According to DFT-HSE06, orthorhombic Na1 O6 Sc1 Ti2 (Pmc2₁) has a calculated band gap of 4.22 eV.
At the r2SCAN+rVV10 level, rhombohedral sodium niobate (R3c) shows a volume of 11.8 Å³ per atom. Experiment gives it a volume of 11.93 Å³/atom (84 K, diffraction).
According to DFT-r2SCAN, rhombohedral Al1 Cr3 Se8 Zn2 (R3̄m) has a largest atomic moment of 2.91 μB, a magnetisation of 0.00 T and a lead of parallel spins over the best other order of -7 meV per magnetic atom.
At the DFT-PBEsol level, sphalerite-type cadmium telluride (+3% [001] uniaxial strain) shows a volume of 34.5 Å³ per atom. As measured, unstrained CdTe (F-43m) has a volume of 34.01 Å³/atom (diffraction).
According to DFT-PBEsol, cubic perovskite rubidium lead iodide (fixed CsPbI₃ cell) has an electron effective mass of 0.15 electron masses.
According to PBEsol+DMFT at 600 K with a fixed double counting, paramagnetic, hexagonal Fe2 Mn2 P1 Si1 (P6̄) (double counting: fixed, kelvin: 600) has a paramagnet's gap by DMFT of 0.0 eV, a paramagnet's largest lasting local moment along one axis by DMFT of 2.7 μB and a largest instantaneous local moment along one axis by DMFT of 3.08 μB.
At the DFT-r2SCAN level, PuS (R-3m) shows a formation energy of -2.18 eV per atom. In experiments on PuS (Fm-3m), the formation enthalpy is -105 kcal/mol (298 K).
According to SevenNet-0 (machine-learned potential), tetragonal beryllium molybdate (BeMoO₄) (I4̄) has a volume of 20.4 Å³ per atom.